Computed values

Calculations on tetragonal ScCo₂IrB (space group P4/mmm) with r2SCAN yield an ωp of 2.98 eV, a vF,rms of 3.65 ×10⁵ m/s, a ρλ of 20.7 ×10⁻¹⁶ Ω m², a ħω_p,min of 2.52 eV, a maximum plasma frequency of 3.19 eV and a product of resistivity and electron mean free path along the most favourable axis of 18.6 ×10⁻¹⁶ Ω m².
Calculations on monoclinic Ta₂O₅(100) covered by trigonal BaMg₂Bi₂(0001) with r²SCAN+rVV10 yield a work of separation per unit area of 0.76 J m⁻² and a shortest interatomic distance across the interface of 2.04 angstrom.
Calculations on monoclinic Bi₂MgSnO₆ (space group P2₁/c) with r2SCAN yield a theoretical spin-orbit-corrected direct band-gap energy of 2.99 eV.
Calculations on tetragonal La₅AuGa₄Al₁₅ (space group I4mm) with r2SCAN yield an average volume of lanthanum atoms by Bader partitioning of 23.5 Å³, an average volume of gold atoms by Bader partitioning of 34.7 Å³, an average volume of gallium atoms by Bader partitioning of 28.3 Å³ and an average volume of aluminum atoms by Bader partitioning of 16.9 Å³.
With r²SCAN+rVV10, we obtain for orthorhombic Mg₄Te₃S (space group Pmn2₁) a lattice vibrational free energy at 50 K of 33 meV/atom, a lattice vibrational free energy at 100 K of 28 meV/atom, a lattice vibrational free energy at 200 K of 7 meV/atom, a lattice vibrational free energy at 298 K of -24 meV/atom, a lattice vibrational free energy at 600 K of -162 meV/atom and a lattice vibrational free energy at 1000 K of -403 meV/atom.
Calculations on tetragonal W₂MnB₂ (space group P4/mbm) with r2SCAN yield a mean atomic volume of 10.6 Å³/atom. As measured, W2MnB2 (P4/mbm) has a volume of 10.58 Å³/atom (diffraction).
Calculations on monoclinic Ba₂AlBiAs (space group P2₁/m) with r²SCAN+rVV10 yield an average volume of barium atoms by Bader partitioning of 31.4 Å³, an average volume of aluminum atoms by Bader partitioning of 19.2 Å³, an average volume of bismuth atoms by Bader partitioning of 56.6 Å³ and an average volume of arsenic atoms by Bader partitioning of 42.5 Å³.
With r²SCAN with HSE06 band edges, we obtain for Li on Sr's site in Sr2SmSbO6 (space group P21/c) (in the growth that favours it most) an E_form at the VBM (q = +1) of 2.16 eV, an E_form at the VBM (q = 0) of 2.29 eV and an E_form at the VBM (q = -1) of 3.38 eV.
Calculations on monoclinic La₃SbN₂ (space group P2₁/m) with HSE06 yield a theoretical minimum vertical gap between the valence and conduction bands of 1.55 eV.
Calculations on Sc5IrPd2 (space group I4/mcm) with r2SCAN yield a theoretical band gap of 0.00 eV.
Calculations on tetragonal CuInSe₂(110) covered by orthorhombic Ni₂Si(101) with r²SCAN+rVV10 (remark: this method failed a lab check: work of separation) yield a work of separation per unit area of 1.55 J m⁻².
With r²SCAN+U, we obtain for hexagonal CoFeIn₂AlO₇ (space group P6₃mc) a formation energy per atom of -2.06 eV atom⁻¹.
Calculations on monoclinic Ca₃V₂O₇ (space group Cm) with r²SCAN+U shifted to the HSE06 gap yield a refractive index in the long-wavelength limit of 2.28, a high-frequency dielectric constant of 5.18, a refractive index n (λ = 589 nm) of 2.57, a double refraction at long wavelengths of 0.180, a birefringence at a wavelength of 589 nm of 0.554 and a direct absorption onset at α = 1 μm⁻¹ of 2.25 eV.
With r2SCAN, we obtain for orthorhombic Ag₂AsS₃ (space group Imm2) an average volume of silver atoms by Bader partitioning of 21.9 Å³, an average volume of arsenic atoms by Bader partitioning of 17.6 Å³ and an average volume of sulfur atoms by Bader partitioning of 24.8 Å³.
Calculations on orthorhombic Ag₂GeS₃ (space group Imm2) with r2SCAN yield an electron effective mass along the a axis of 0.086 m_e, an electron mass parallel to the b-axis of 0.23 m_e and an effective mass of electrons along the crystallographic c axis of 0.25 m_e.
Calculations on tetragonal Ca₆AuIn₂ (space group P4₂/mnm) with r2SCAN yield an absorption cross section per particle volume (C_abs/V) for a small sphere immersed in water, 400 to 700 nm of 39 μm²/μm³ and an absorption cross section per particle volume (C_abs/V) for a small sphere immersed in water, 700 to 1350 nm of 4.5 μm²/μm³.
With PBEsol, we obtain for HgSnSe (space group P21/m) (on the lattice of HgGeSe) a theoretical band gap of 0.00 eV.
Calculations on CaAs2P (space group P-1) with r2SCAN yield a bulk elastic modulus of 48 GPa.
With HSE06, we obtain for tetragonal Rh₅Cu (space group P4/mmm) (at 4 GPa) a mean atomic volume of 13.1 Å³/atom.
Calculations on electron transport in trirutile lithium hexafluorogermanate with HSE06+SOC yield a maximum power factor divided by relaxation time at 600 K of 10 ×10¹⁰ W/(m K² s) and a maximum power factor divided by relaxation time at 900 K of 17 ×10¹⁰ W/(m K² s).
With r²SCAN and r²SCAN+rVV10, we obtain for Hf2Sb2S7 (space group Imm2) a largest purely electronic Pockels coefficient rel of 3.27 pm/V.
Calculations on tetragonal LaPtAl₂Si (space group I4mm) with r2SCAN yield a reflectance (λ = 450 nm) of 52 %, a reflectance (λ = 550 nm) of 54 %, a reflectance (λ = 633 nm) of 53 % and a reflectance (λ = 650 nm) of 53 %.
With r²SCAN+rVV10, we obtain for monoclinic Rb₂OsBr₄Cl₂ (space group C2/m) a max. atomic-sphere spin moment ms of 1.16 μB.
With r²SCAN+rVV10, we obtain for monoclinic CsNaPaS₃ (space group P2₁/m) a mean net atomic charge of Cs from Bader analysis of 0.79 e, a mean net atomic charge of Na from Bader analysis of 0.85 e, a mean net atomic charge of Pa from Bader analysis of 2.24 e and a mean net atomic charge of S from Bader analysis of -1.29 e.